Calculated properties

[r2SCAN meta-GGA] AlIrNiZr (F-43m), Cd substituting for Al (CdAl), 1 of 8 replaced: lattice constant a = 6.250 Å, mean distance from the doped site to its 8 nearest neighbours = 2.809 Å, change in volume per atom = 0.956 %
[r2SCAN meta-GGA] TaNbCu3Al3 (P4mm): lattice constant a = 3.844 Å, lattice constant c = 7.924 Å, density = 7.735 g/cm³, mean distance to the nearest neighbour = 2.631 Å
[r2SCAN meta-GGA] ordered Si0.5Ge0.25Sn0.25 (R-3m): lattice constant a = 4.090 Å, lattice constant c = 40.21 Å, density = 4.233 g/cm³, mean distance to the nearest neighbour = 2.457 Å
[r2SCAN meta-GGA] AsGa7P6 (Cm), Sb substituting for P (SbP) (site 1 of 6), 1 of 12 replaced: lattice constant a = 12.96 Å, lattice constant b = 3.912 Å, lattice constant c = 11.72 Å, mean distance from the doped site to its 4 nearest neighbours = 2.570 Å, change in volume per atom = 2.592 %
[RPBE] NaYbS2 (R-3m): lattice constant a = 4.019 Å, lattice constant c = 20.258 Å [experiment: a = 3.904 Å (tabulated as the in-plane octahedron edge)]
[r2SCAN meta-GGA] NiSc5 (C2/m), under an applied pressure of 8 GPa: lattice constant a = 10.71 Å, lattice constant b = 3.239 Å, lattice constant c = 7.283 Å, density = 4.006 g/cm³, mean distance to the nearest neighbour = 2.721 Å, shortest distance from Sc to its first shell of neighbours = 2.598 Å
[r2SCAN meta-GGA] Ge2N4Si (Imma), (001)-plane biaxial strain: -1.5%: lattice constant a = 5.594 Å, lattice constant b = 5.621 Å, lattice constant c = 8.153 Å, density = 5.943 g/cm³, mean distance to the nearest neighbour = 1.881 Å, shortest distance from Si to its first shell of neighbours = 1.893 Å
[RPBE] C2NiY (Amm2): lattice constant a = 3.647 Å, lattice constant b = 4.544 Å, lattice constant c = 6.050 Å [experiment: a = 3.572, b = 4.507, c = 6.032 Å (single crystal, 320 K, single-crystal X-ray diffraction, on the paper's own axes)]